{"formula": "NaLi₂Rh₃O₆", "sg": "#12", "xc": "r2SCAN", "magnitude of the Li quadrupole coupling constant [MHz]": 0.041, "highest Li NQR frequency [MHz]": 0.021}
{"formula": "La₆SnP₄", "sg": "#63", "xc": "r²SCAN+rVV10", "modulus of rigidity (G) [GPa]": 32.8, "Young's modulus of elasticity [GPa]": 84.0, "Poisson ratio": 0.28, "density [g/cc]": 5.40, "modulus of hydrostatic compression [GPa]": 64.5, "A^U": 0.43}
{"formula": "K₂U(PO₄)₂", "sg": "#147", "xc": "HSE06", "calculated minimum direct energy gap [eV]": 3.56}
{"formula": "Ti₈C₃N", "sg": "#186", "xc": "r2SCAN", "spectral width of the hyperbolic regime [eV]": 0.00, "average interband contribution to Im(ε) in the 800–2500 nm range": 38}
{"formula": "non-crystalline Hf₀.₅₃Al₀.₁₉Nb₀.₁₇Zr₀.₁₁Ox", "xc": "r²SCAN+rVV10", "remark": "a learned potential made the glass", "density [g/cc]": 7.198, "Young's modulus of elasticity [GPa]": 133.873, "average number of nearest neighbors per cation": 6.095, "avg. bond length [Å]": 2.049, "E_form [eV atom⁻¹]": -3.465}
{"formula": "NbV₃Cr₄", "sg": "#123", "xc": "r2SCAN", "ε′(633 nm)": 18, "imaginary part of the dielectric function at 633 nm": 23}
{"formula": "ScTiCu₄In₂", "sg": "#123", "case": "P4/mmm order with 67% unlike pairs", "xc": "SevenNet-l3i5 (machine-learned potential)", "energy relative to the P4/mmm ordering with 100% unlike pairs [meV atom⁻¹]": 158.7}
{"formula": "YRhF6", "sg": "R-3", "case": "at 600 K", "xc": "r2SCAN", "median MFP of heat-carrying phonons [nm]": 6.7, "median group velocity vg of the heat carriers [km/s]": 2.5, "thermal-conductivity-weighted median phonon lifetime [ps]": 2.4}
{"formula": "Ag₂HgGeTeSe₃", "sg": "#8", "case": "holes", "xc": "r²SCAN + spin-orbit coupling", "remark": "The undoped crystal's own electrons and holes change the coefficient by 10 μV/K or more up to 10¹⁹ per cm³ at 300 K, up to 10²⁰ at 600 K and up to 10²⁰ at 900 K, and the second set's often at heavier doping and lower temperature too. Those values, of which some even have their sign reversed, hang on the gap, and on giving electrons and holes the same relaxation time. r2SCAN usually makes a gap too narrow. HSE06 gives these bands a gap of 0.35 eV", "max. power factor/τ (Seebeck magnitude ≥ 100 μV/K, T = 300 K) [×10¹⁰ W/(m K² s)]": 11}
{"formula": "CaMg₅S₆", "sg": "#12", "case": "at 600 K", "xc": "r2SCAN", "lattice thermal conductivity [W m-1 K-1]": 3.3, "kL (no isotope scattering) [W m-1 K-1]": 3.3, "phonon thermal conductivity for a grain size of 100 nm [W m-1 K-1]": 2.7, "lattice thermal diffusivity (D_lat) [mm²/s]": 1.5, "volumetric specific heat at constant volume [MJ/(m³ K)]": 2.18, "heat-capacity-weighted anharmonic linewidth-to-frequency ratio in percent": 5.0}
{"formula": "ordered BaZr₀.₅Ti₀.₅O₃", "sg": "#99", "case": "V_{O}⁰ (next to 1 Ti and 1 Zr), 30-atom cell", "xc": "EV93", "remark": "doubtful: the moment doesn't fit the electron count, so bands are partly filled on this k-mesh", "cell spin magnetic moment [Bohr magnetons]": 0.753, "max. atomic spin moment ms [Bohr magnetons]": 0.092}
{"formula": "Pd₃B/AlGaAs₂ (001)", "xc": "r2SCAN", "interfacial energy σ [J/m2]": 0.45}
{"formula": "CaSn(BO3)2", "sg": "R-3", "case": "F on O's site", "xc": "r²SCAN with HSE06 band edges", "zero-phonon energy for hole capture at a centre of charge -1 [eV]": 4.22, "reorganization energy for hole capture by the q = -1 defect [eV]": 1.45, "mean energy of the phonons coupled to hole capture by a centre of charge -1 [meV]": 64, "Huang–Rhys factor (lower bound) for hole capture in the -1 charge state": 22.5, "classical barrier for nonradiative hole capture in charge state -1 [eV]": 1.33, "photoluminescence peak energy for radiative recombination of a valence-band hole with the defect in charge state -1 [eV]": 2.78}
{"formula": "Y₂AlSiC", "sg": "#11", "xc": "r2SCAN", "density of states at the Fermi level [per eV per atom]": 0.34}
{"formula": "TaCo₃", "sg": "#166", "case": "inner-shell 2p electrons of Co atoms, reference: CoTe2, in space group 164", "xc": "r2SCAN", "binding energy relative to the Fermi level [eV]": 778.03, "core-electron binding energy shift (ΔCEBE) [eV]": -0.03, "initial-state CLS [eV]": 0.32, "core-hole screening contribution to the binding energy shift [eV]": -0.35}
{"formula": "barium holmium tantalate", "sg": "#225", "xc": "r2SCAN", "avg. Bader vol. (Ba) [Å3]": 22.9, "avg. Bader vol. (Ho) [Å3]": 12.4, "avg. Bader vol. (Ta) [Å3]": 8.8, "avg. Bader vol. (O) [Å3]": 13.9}
{"formula": "magnesium selenate", "sg": "#62", "xc": "r2SCAN", "calculated minimum direct energy gap [eV]": 4.40}
{"formula": "Cs3Re2OCl10", "sg": "I4/mmm", "xc": "r²SCAN+rVV10", "single-crystal elastic constant C11 [GPa]": 24.3, "single-crystal elastic constant C12 [GPa]": 14.4, "single-crystal elastic constant C13 [GPa]": 14.7, "single-crystal elastic constant C33 [GPa]": 27.5, "single-crystal elastic constant C44 [GPa]": 12.3, "single-crystal elastic constant C66 [GPa]": 11.3}
{"formula": "YSi (111) on NaCl (100)", "xc": "r²SCAN+rVV10 with HSE06 band edges", "remark": "this method failed a lab check: a barrier's change between two metals on one substrate", "n-type Schottky barrier [eV]": 1.91, "p-type Schottky barrier [eV]": 4.78}
{"formula": "NiGeTeO6", "sg": "P-31c", "xc": "r²SCAN+U", "3d-projected electron count per Ni site in the occupied bands": 8.2, "Ni 3d-band center vs. VBM (occupied states) [eV]": -2.44, "4s-projected electron count per Ge site in the occupied bands": 0.6, "Ge 4s-band center vs. VBM (occupied states) [eV]": -7.80, "4p-projected electron count per Ge site in the occupied bands": 0.9, "Ge 4p-band center vs. VBM (occupied states) [eV]": -4.77}
{"formula": "BaCuN", "sg": "#131", "xc": "the learned potential PET-MAD, at its own relaxed structure and not DFT's", "volume V after geometry optimisation with a machine-learned force field [Å³ per atom]": 19.60, "MLFF-predicted E_form after MLFF relaxation [eV atom⁻¹]": -0.402, "formation energy with respect to competing phases, with relaxations and energies from the same ML interatomic potential [meV atom⁻¹]": 99, "expt.": "BaCuN (C2/c): volume = 20.67 Å³/atom (diffraction)"}
{"formula": "Ga₄SnO₈", "sg": "#12", "xc": "r²SCAN, for its lowest face", "surface energy [J/m2]": 0.83, "ionization potential of the surface [eV]": 8.06}
{"formula": "Sr₃MoS₆", "sg": "#12", "xc": "HSEsol", "calculated lowest direct bandgap [eV]": 0.649}
{"formula": "PdAu₄Zn₃", "sg": "#139", "xc": "r2SCAN", "interband contribution to ε2 at 0.5 eV": 46, "interband contribution to ε2 at 0.75 eV": 28, "interband contribution to ε2 at 1 eV": 45, "interband contribution to ε2 at 1.25 eV": 35, "interband contribution to ε2 at 1.5 eV": 18, "interband contribution to ε2 at 2 eV": 10}
{"formula": "Sr6Ga2Al", "sg": "Immm", "xc": "r2SCAN", "first-neighbor distance r(Ga–Ga) [Å]": 2.49, "shortest Sr–Ga distance [Å]": 3.27, "shortest Sr–Al distance [Å]": 3.51}
{"formula": "Sc₂O₃ (110) covered by Cd (0001)", "xc": "r²SCAN+rVV10", "remark": "this method failed a lab check: a work of adhesion's change between two substrates", "work of separation (WoS) [J/m2]": 0.710, "Wad (capped at 2γ_metal) [J/m2]": 0.711, "Young contact angle θY [degrees]": 56.8}
{"formula": "ordered Cs₀.₅Rb₀.₅CoCl₄", "sg": "#2", "xc": "r²SCAN+U+rVV10", "mean Co spin magnetic moment including the spin polarization it induces [Bohr magnetons]": 4}
{"formula": "Ba₂Y₂Mn₄O₁₁", "sg": "#65", "xc": "r²SCAN+U", "∂Eg/∂p [meV/GPa]": -7.5, "calculated volumetric deformation potential of the energy gap [eV]": 1.12, "calculated derivative of the smallest direct gap with respect to ln V [eV]": 0.90, "normalized volume derivative of the magnetic moment, (V/M)(dM/dV)": 0.21, "modulus of hydrostatic compression [GPa]": 148}
{"formula": "antiperovskite Tb₃InN(111)", "case": "terminated by a half-occupied layer of N over Tb₃In", "xc": "r2SCAN", "isotropic part of the surface stress tensor (positive for tension) [N/m]": 0.5}
{"formula": "CsCoO2", "sg": "Cmce", "xc": "r²SCAN+U", "magnitude of the Co quadrupole coupling constant [MHz]": 148, "highest Co NQR frequency [MHz]": 29.9}
{"formula": "MnGaAlSe₄", "sg": "#82", "case": "at 600 K", "xc": "r²SCAN+rVV10", "cutoff frequency for 50% of the phonon heat transport in 100 nm grains [cm-1]": 45, "cutoff frequency for 90% of the phonon heat transport in 100 nm grains [cm-1]": 100}
{"formula": "LiGa₃I₄", "sg": "#139", "xc": "r²SCAN+rVV10", "avg. Bader vol. (Li) [Å3]": 4.7, "avg. Bader vol. (Ga) [Å3]": 23.6, "avg. Bader vol. (I) [Å3]": 46.5}